Nb2BN (Cmcm) by r²SCAN → principal EFG component V_zz at the B site -0.35 ×10²¹ V/m², asymmetry parameter of the electric field gradient at B 0.26, B quadrupolar coupling constant C_Q (absolute value) 0.340 MHz, highest pure quadrupole resonance frequency of boron 0.172 MHz, principal EFG component V_zz at the N site 0.11 ×10²¹ V/m², asymmetry parameter of the electric field gradient at N 0.52
CuBe (Pm-3m) by GGA-PBEsol → mean atomic volume 9.4 A^3/atom [experiment: volume 9.82 Å³/atom (diffraction)]
Y3NbO7 (P-1) by r²SCAN → average Y Bader charge 2.25 e, average Nb Bader charge 2.90 e, average O Bader charge -1.38 e
K6InF12 (R-3) by r²SCAN → electron eff. mass (ab plane) 15 m_0, electron effective mass along [001] 13 m_0
CsSbO3 (R-3) by HSE → calculated band-gap energy 4.39 eV
Ba5P4 (Pnma), (001)-oriented surface, outermost layer 2 Ba, subsurface 2 Ba and P, from the bulk band edges by r²SCAN+rVV10 → VBM depth below vacuum 2.06 eV
RuIr2Cu (P4/mmm) by r²SCAN → L* value 88, a* value -1, yellowness (b*) 1, CIELAB chroma C* 1
Gd2O2(SeO4) (I-42m) by r²SCAN → NN Se–O separation 1.64 Å, NN Gd–O separation 2.31 Å
CaHf7O15 (P1) by HSE → calculated band-gap energy 5.84 eV
ordered Cs0.5K0.5Si (P23) by HSE → calculated band-gap energy 1.75 eV
Sn4Mg2S3Se3 (C2/m), under an applied pressure of 6 GPa by r²SCAN → unit cell dimension a 20.76 Å, unit-cell edge length b 3.932 Å, c-axis length 6.825 Å, density ρ 5.405 g/cm³, mean nearest-neighbour (NN) spacing 2.732 Å, average distance from the Mg site to its 6 nearest neighbors 2.664 Å
Nb2Cr3B4 (P21/c) by r²SCAN → resistivity–mean free path product along the worst axis 16.8 ×10⁻¹⁶ Ω m²
TiV2Te6 (C2/m) by r²SCAN+rVV10 → NN V–Te separation 2.70 Å, NN Ti–Te separation 2.74 Å
Mn2Co3 (R-3m) by GGA-PBEsol → heat of formation 0.11 eV per atom
Pd4In3Ge (Im-3m) by the RPA on formation and cohesion (on r²SCAN's orbitals) (remark: from fcc In) → E_f (RPA) -0.48 eV per atom
ScMg2Pt2 (Pmmn) by r²SCAN → optical dielectric constant (real part, 633 nm) -9.8, imaginary part of the dielectric function at 633 nm 13
HfSiO4 (I41/amd) by HSE → calculated band-gap energy 7.27 eV [experiment: HfSiO4 (amorphous): band gap 6.0 eV]
NaPbLaIr6B7N7Te12 (P3) by r²SCAN+rVV10 → barrier height for layer gliding 0.66 meV/Å^2
SrCuCrTe3 (Cmcm) by r²SCAN+rVV10 → electronic density of states N(E_F) with SO coupling 0.17 per eV per atom
Mg2ZnSn (P4/mmm), 119Sn Mössbauer spectrum by r²SCAN → Sn Mössbauer isomer shift with respect to CaSnO3 or SnO2 2.11 mm/s, quadrupole splitting ΔE_Q of Sn 0.88 mm/s, principal EFG component V_zz at the Sn site -10.6 ×10²¹ V/m², asymmetry parameter of the electric field gradient at Sn 0.00
Hf4FeCoP2 (Pm) by r²SCAN → magnetic moment per atom 0.00 μ_B/atom
Ba4Ta2O9 (P63/m), holes by r²SCAN + SOC (remark: The holes are so heavy that they may hop rather than move in bands, which the calculation assumes) → Seebeck coefficient S at T = 600 K and doping concentration 1e+18 cm⁻³ 804 μV/K, Seebeck coefficient S at T = 600 K and doping concentration 1e+19 cm⁻³ 606 μV/K, Seebeck coefficient S at T = 600 K and doping concentration 1e+20 cm⁻³ 407 μV/K, Seebeck coefficient S at T = 600 K and doping concentration 1e+21 cm⁻³ 208 μV/K
Sc3Zn2Ga3 (Cmcm) by r²SCAN → N(E_F) 0.40 per eV per atom
CaRh2Sn (Fm-3m) by r²SCAN → Ca 3d PDOS at E_F (states/eV/Ca atom) 0.11, Rh 4d PDOS at E_F (states/eV/Rh atom) 0.34, Sn 5s PDOS at E_F (states/eV/Sn atom) 0.011, Sn 5p PDOS at E_F (states/eV/Sn atom) 0.28
MgMnP2O7 (C2) by r²SCAN+U → Mn quadrupolar coupling constant C_Q (absolute value) 57.2 MHz, highest pure quadrupole resonance frequency of manganese 17.0 MHz, principal EFG component V_zz at the P site 6.42 ×10²¹ V/m², asymmetry parameter of the electric field gradient at P 0.09
La2ReO5 (I4/m) by r²SCAN → calculated band-gap energy 1.30 eV
ordered In0.875Al0.125P (F-43m), V(P), 16e site (0.88, 0.88, 0.88) by DD-RSH-CAM → (+/3+) transition level above the valence band 0.10 eV, (+/3+) transition level below the conduction band 1.65 eV, (0/+) donor level above the valence band 1.20 eV, donor ionization energy (0/+) 0.55 eV, acceptor ionization energy (−/0) 1.24 eV, (−/0) acceptor level below the conduction band 0.50 eV
Sr4Se3 (R-3m) by HSE → Hill shear modulus 19.44 GPa, E_VRH 48.76 GPa, second-order elastic constant C11 60.62 GPa, second-order elastic constant C12 19.51 GPa, second-order elastic constant C13 18.57 GPa, second-order elastic constant C33 63.10 GPa
ordered PbS0.5Se0.5 (C2/m), (001)-plane biaxial strain: -1% by HSE12s → mean atomic volume 27.5 A^3/atom
Ca5Cu2 (C2/c) by r²SCAN → C46 -1.6 GPa
Ti5ON4 (Immm) by r²SCAN+DMFT at 600 K with a fixed double counting → magnetic-ion character at the poorer band edge in DMFT, set to 0 if gapless or if a wide band determines the gap 0.00 %
NiAs2O6 (P-31m) by GW (G₀W₀@r²SCAN) → calculated E_g (direct) 4.63 eV, calculated E_g^SOC 4.47 eV, spectral weight of the quasiparticle peak at the VBM 0.70, Z_CBM 0.82